HSE06 with spin–orbit coupling predicts that electron transport in Y2GeO5 in Pnma has a S (600 K, doping 1e+18 cm⁻³) of -485 uV/K, a S (600 K, doping 1e+19 cm⁻³) of -290 uV/K and a S (600 K, doping 1e+20 cm⁻³) of -119 uV/K.

HSE06 with spin–orbit coupling gives Ag2In2SeS3 in C2 an undoped electrical conductivity over relaxation time at 900 K of 0.0012 ×10¹⁸ per Ω m s.

r2SCAN meta-GGA predicts that Pd5Ag in Cmmm has a formation energy from the elements of -0.01 eV per atom.

r2SCAN meta-GGA predicts that the (10-10) surface of LaCuIn in P-62m (12.9 Å film) has a workfunction of 2.77 eV.

r2SCAN meta-GGA gives CuCr2Se4 in Fd-3m a K0 of 80 GPa. Experimentally, it has a bulk modulus of 82 GPa (powder, 300 K, diamond-cell X-ray diffraction in helium).

HSE06+BSE predicts that Xe in Fm-3m (remark: doubtful: the result may owe much to the strain of another method's geometry) has a binding energy of the first direct exciton of 1.572 eV. Experiment gives Xe (solid, Fm-3m) an exciton binding energy of 1 eV (Frenkel exciton, gap minus lowest exciton energy).

HSE06 hybrid DFT predicts that WV2TaC4 in Pmm2 has a calculated energy band gap of 0.00 eV.

r2SCAN+rVV10 predicts that C8H8CoN4O2S2 in P21/c has a K0 of 21 GPa.

a dielectric-dependent hybrid with spin–orbit coupling gives the BaHf0.75Ti0.25O3/La0.5Y0.5ScO3 interface grown on PrScO3(001) (remark: this method failed a lab check: barrier for electrons) a CBM of La0.5Y0.5ScO3 relative to BaHf0.75Ti0.25O3 of 1.80 eV.

HSE06 hybrid DFT gives SnSe in R-3m a calculated min. direct gap of 0.83 eV and a mass per unit volume of 5.08 g/cm3. When SnSe (orthorhombic distorted rock salt, Pnma) is measured, the density is 6.18 g/cm³ (300 K). When SnSe (orthorhombic, Pnma) is measured, the smallest direct gap is 1.2 eV (300 K).

r2SCAN with spin–orbit coupling predicts that electron transport in AgInSnS4 in Imma (remark: The undoped crystal's own electrons and holes change the coefficient by 10 μV/K or more up to 10¹⁸ per cm³ at 900 K, and the second set's often at heavier doping and lower temperature too. Those values hang on the gap, and on giving electrons and holes the same relaxation time. r2SCAN usually makes a gap too narrow. HSE06 gives these bands a gap of 1.45 eV) has a S (600 K, doping 1e+18 cm⁻³) of -375 uV/K, a S (600 K, doping 1e+19 cm⁻³) of -194 uV/K and a S (600 K, doping 1e+20 cm⁻³) of -97 uV/K.

r2SCAN with spin–orbit coupling predicts that Tc2P3 in C2/m (remark: The undoped crystal's own electrons and holes change the coefficient by 10 μV/K or more up to 10²¹ per cm³ at 300 K, up to 10²¹ at 600 K and up to 10²¹ at 900 K, and the second set's often at heavier doping and lower temperature too. Those values hang on the overlap, and on giving electrons and holes the same relaxation time. r2SCAN can close a real gap. HSE06 gives these bands no gap) has a 300 K undoped thermopower along the axis of third-highest σ of 12 uV/K, a 600 K undoped thermopower along the axis of third-highest σ of 20 uV/K and a 900 K undoped thermopower along the axis of third-highest σ of 26 uV/K.

HSE03 predicts that LaYFe2CSi2 in Cm has a calculated energy band gap of 0.00 eV.

r2SCAN meta-GGA gives SrCaYRuO6(011) in Pc (outermost layer half a plane of Y, subsurface CaO and, on the other side, outermost layer half a plane of Y, subsurface O) a mean surface excess energy per unit area of 1.57 J m⁻², an energy of occupied surface states above the valence band maximum of 0.56 eV and an azimuthally averaged mean surface stress (tensile > 0) of 0.3 N/m.

HSE06 hybrid DFT predicts that a random alloy of GaP0.967N0.033 in P63mc has a separation between the VBM and the conduction-band edge close to wave vector (0.45, 0, 0.33) of 2.22 eV.

r2SCAN meta-GGA predicts that Sc2SnSe in R-3m (remark: doubtful: it relaxed to a cell whose proportions differ from the given one's by over 8%) has a lowest zone-center optical phonon frequency (negative if imaginary) of 130.3 cm⁻¹.